Experimental results

- C10H7N3O (P-1, Z = 2, 120 K, diffraction): unit cell volume (experimental) 426 Å³
- H10C5S5N2 (P-1, 44 atoms per cell, 293 K, diffraction): unit cell volume (experimental) 546 Å³
- Ni11As8 (maucherite, P41212, 76 atoms per cell): unit cell volume (experimental) 1030 Å³
- K2MnPO3F4 (P21/c, 44 atoms per cell, 293 K, diffraction): unit cell volume (experimental) 658 Å³
- AlN (P63mc, Z = 2): unit cell volume (experimental) 42 Å³
- RuTe2 (pyrite, Pa-3, 12 atoms per cell): unit cell volume (experimental) 262 Å³
- Ca2SnO4 (orthorhombic Pb2PtO4-type, Pbam, 14 atoms per cell, powder XRD): unit cell volume (experimental) 182 Å³
- V3Fe3C (eta (filled Ti2Ni type), Fd-3m, 112 atoms per cell): unit cell volume (experimental) 1290 Å³
- Cu3SnS4 (tetragonal, I-42m, 16 atoms per cell): unit cell volume (experimental) 313 Å³
- CuGaS2 (chalcopyrite, I-42d, 16 atoms per cell, 298 K): unit cell volume (experimental) 299 Å³
- La4CoMg (Gd4RhIn type, F-43m, 96 atoms per cell): unit cell volume (experimental) 2910 Å³
- NaFeO2 (F5_1 type, R-3m, hexagonal axes, 12 atoms per cell): unit cell volume (experimental) 127 Å³
- C5H4O4 (Cmcm, Z = 4, 150 K, diffraction): unit cell volume (experimental) 540 Å³
- CaSi2 (P-3m1, Z = 1, diffraction): unit cell volume (experimental) 67 Å³
- LuPO4 (I41/amd, Z = 4, diffraction): unit cell volume (experimental) 274 Å³
- H8C5S2N6O (P-1, Z = 2, 293 K, diffraction): unit cell volume (experimental) 498 Å³
- ZnCON5H3 (Pbcm, Z = 4, 293 K, diffraction): unit cell volume (experimental) 438 Å³
- CoSe (NiAs type, P63/mmc, 4 atoms per cell, composition may deviate from nominal): unit cell volume (experimental) 60 Å³
- K2HgCl4 (Pnma, 28 atoms per cell, diffraction): unit cell volume (experimental) 857 Å³
- NaCu5S3 (hexagonal, P6322, Z = 2): unit cell volume (experimental) 304 Å³
- Mn9Al2Si8H8O32 (P-1, Z = 1, diffraction): unit cell volume (experimental) 613 Å³
- YPO4 (xenotime, zircon type, I41/amd, Z = 4): unit cell volume (experimental) 283 Å³
- NdPt2 (C15 Cu2Mg type, Fd-3m, Z = 8): unit cell volume (experimental) 456 Å³
- MnO2 (tetragonal, P42/mnm, 6 atoms per cell): unit cell volume (experimental) 57 Å³